First-principles data

[HSE06 hybrid DFT] rhombohedral BiTlLiK (R3m): computed least direct gap = 1.22 eV, computed band gap with spin-orbit coupling = 0.00 eV
[r2SCAN+rVV10] rhombohedral BiGeTe₃ (R-3): computed least direct gap = 0.63 eV
[HSE06 hybrid DFT] tetragonal ZnAg₂I₄ (I-42m): computed least direct gap = 3.18 eV, computed band gap with spin-orbit coupling = 2.87 eV, computed least direct gap with spin-orbit coupling = 2.87 eV
[HSE06 hybrid DFT] monoclinic MgICl (C2/m): computed least direct gap = 4.81 eV, computed band gap with spin-orbit coupling = 4.60 eV, computed least direct gap with spin-orbit coupling = 4.60 eV
[HSE06 hybrid DFT] Rb2YBiSe4 (P2/m): computed least direct gap = 2.57 eV, computed band gap with spin-orbit coupling = 1.91 eV, computed least direct gap with spin-orbit coupling = 2.00 eV
[r2SCAN+rVV10] cubic TbNaFr₂I₆ (Fm-3m) (remark: 4f levels left out): computed least direct gap = 3.59 eV, computed band gap with spin-orbit coupling = 3.34 eV, computed least direct gap with spin-orbit coupling = 3.34 eV
[HSE06 hybrid DFT] monoclinic SnRbSbTe₃ (P2₁/m): computed least direct gap = 1.07 eV, computed band gap with spin-orbit coupling = 0.82 eV, computed least direct gap with spin-orbit coupling = 0.94 eV
[HSE06 hybrid DFT] orthorhombic AlBO₂ (Pmmn): computed least direct gap = 2.62 eV, density = 3.46 g/cm³, energy above competing phases = 378 meV/atom
[HSE06 hybrid DFT] cubic InNiNb (F-43m): computed least direct gap = 0.10 eV, computed band gap with spin-orbit coupling = 0.00 eV
[r2SCAN+U] orthorhombic CuKPO₄ (Pbca): computed least direct gap = 2.35 eV
[HSE06 hybrid DFT] LiPaNpO6 (P-31c): computed least direct gap = 3.61 eV
[HSE06 hybrid DFT] rhombohedral SnGa₂Br₆ (R3): computed least direct gap = 3.18 eV
[HSE06 hybrid DFT] rhombohedral RhCsF₆ (R-3): computed least direct gap = 2.07 eV
[HSE06 hybrid DFT] Ag2CdGeS4 (Pmn21): computed least direct gap = 1.76 eV, computed band gap with spin-orbit coupling = 1.75 eV; vs experiment: Ag2CdGeS4 (orthorhombic, Pna2_1, Pna21): band gap = 2.32 eV
[HSE06 hybrid DFT] triclinic C₁₄H₁₉CrNO₂S₂ (P-1): computed least direct gap = 3.53 eV, computed band gap with spin-orbit coupling = 3.50 eV
[GW (G0W0 from HSE06)] chalcopyrite GaInSb₂: computed least direct gap = 0.63 eV, quasiparticle weight at valence top = 0.76, quasiparticle weight at conduction bottom = 0.77, computed band gap with spin-orbit coupling = 0.41 eV, computed least direct gap with spin-orbit coupling = 0.41 eV; vs experiment: Ga0.5In0.5Sb (alloy, F-43m): band gap = 0.43 eV
[HSE06 hybrid DFT] triclinic (NH₄)₂Ni(H₂P₂O₇)₂·2H₂O (P-1): computed least direct gap = 6.21 eV
[HSE06 hybrid DFT] MgV2Ir3Sb3 (Cc): computed least direct gap = 1.18 eV, computed band gap with spin-orbit coupling = 1.05 eV, computed least direct gap with spin-orbit coupling = 1.14 eV
[HSE06 hybrid DFT] Ca2MnGaO5 (Pnma): computed least direct gap = 0.75 eV
[r2SCAN+rVV10] tetragonal SnS (P4/m): computed least direct gap = 0.99 eV, computed band gap with spin-orbit coupling = 0.82 eV; vs experiment: SnS (Pnma): smallest direct gap = 1.23 eV (20 K, photoreflectance), band gap = 1.1 eV
[HSE06 hybrid DFT] orthorhombic FeB₂ (Pnma): computed least direct gap = 1.40 eV, computed band gap with spin-orbit coupling = 1.18 eV
[HSE06 hybrid DFT] orthorhombic BeZn₂Te₃ (Cmc2₁): computed least direct gap = 2.62 eV, computed band gap with spin-orbit coupling = 2.31 eV, density = 5.44 g/cm³, energy above competing phases = 13 meV/atom
[HSE06 hybrid DFT] monoclinic HoTb₂Li₃Se₆ (C2/m) (remark: 4f levels left out): computed least direct gap = 2.93 eV
[HSE06 hybrid DFT] tetragonal ReCsO₂F₄ (P-42₁m): computed least direct gap = 5.11 eV, computed band gap with spin-orbit coupling = 4.95 eV, computed least direct gap with spin-orbit coupling = 4.95 eV
[HSE06 hybrid DFT] orthorhombic Rb₂SeO₄ (Pnma): computed least direct gap = 5.97 eV, computed band gap with spin-orbit coupling = 5.97 eV
[HSE06 hybrid DFT] orthorhombic BaLiB₃O₆ (C222₁): computed least direct gap = 5.82 eV
[HSE06 hybrid DFT] monoclinic C₆H₄BrCu₂N₅ (Cc): computed least direct gap = 2.55 eV, computed band gap with spin-orbit coupling = 2.39 eV
[HSE06 hybrid DFT] monoclinic CrInO₄Cl (C2/m): computed least direct gap = 3.73 eV, computed band gap with spin-orbit coupling = 3.61 eV
[HSE06 hybrid DFT] tetragonal LuBa₂O₃Br (P4/nmm): computed least direct gap = 4.88 eV, computed band gap with spin-orbit coupling = 4.79 eV, computed least direct gap with spin-orbit coupling = 4.79 eV
[HSE06 hybrid DFT] triclinic C₁₀H₁₄Br₂ClN (P-1): computed least direct gap = 4.86 eV, computed band gap with spin-orbit coupling = 4.69 eV
[HSE06 hybrid DFT] triclinic C₃₀H₃₆Br₂N₂O₄ (P-1): computed least direct gap = 2.59 eV, computed band gap with spin-orbit coupling = 2.56 eV
[HSE06 hybrid DFT] rhombohedral As₂Te₂Se (R-3m): computed least direct gap = 0.73 eV, computed band gap with spin-orbit coupling = 0.47 eV; vs experiment: As2Te2Se (amorphous): optical gap = 0.83 eV (298 K, photon energy where absorption coefficient is about 8 cm-1, optical transmission)